First-principles data

DFT (r2SCAN) gives triclinic Sb2O8STe (P-1) a mean atomic volume of 15.4 Å³ per atom.

r2SCAN+rVV10 predicts that RbPuGeSe4 (P-1) has a mean atomic volume of 29.7 Å³ per atom.

hybrid DFT (HSE06) gives monoclinic Zn2HgTe3 (Cc) a mean atomic volume of 30.9 Å³ per atom.

DFT (r2SCAN) predicts that cubic In7GeIrO8 (F-43m) has a mean atomic volume of 15.4 Å³ per atom.

hybrid DFT (HSE06) gives rhombohedral BiZn2SbO6 (R-3) a mean atomic volume of 13.1 Å³ per atom.

DFT (r2SCAN) predicts that hexagonal MgCN2 (P63/mmc) has a mean atomic volume of 10.8 Å³ per atom.

r2SCAN+U gives triclinic HfNi2O5 (P-1) a mean atomic volume of 11.6 Å³ per atom.

AM05 gives Li(H2SeO3)(HSeO3) (Pc) a mean atomic volume of 11.2 Å³ per atom. As measured, it has a volume of 10.77 Å³/atom (diffraction).

DFT (r2SCAN) predicts that HfNb2Al4 (I4/mmm) has a mean atomic volume of 17.4 Å³ per atom.

DFT (r2SCAN) gives a random solid solution of Ca0.5Sr0.5MoO4 (I41/a) a mean atomic volume of 13.8 Å³ per atom.

DFT (r2SCAN) predicts that hexagonal AlKPH (P63mc) has a mean atomic volume of 20.2 Å³ per atom.

hybrid DFT (HSE06) predicts that Mo3Pd5 (Pmm2) has a mean atomic volume of 15.1 Å³ per atom.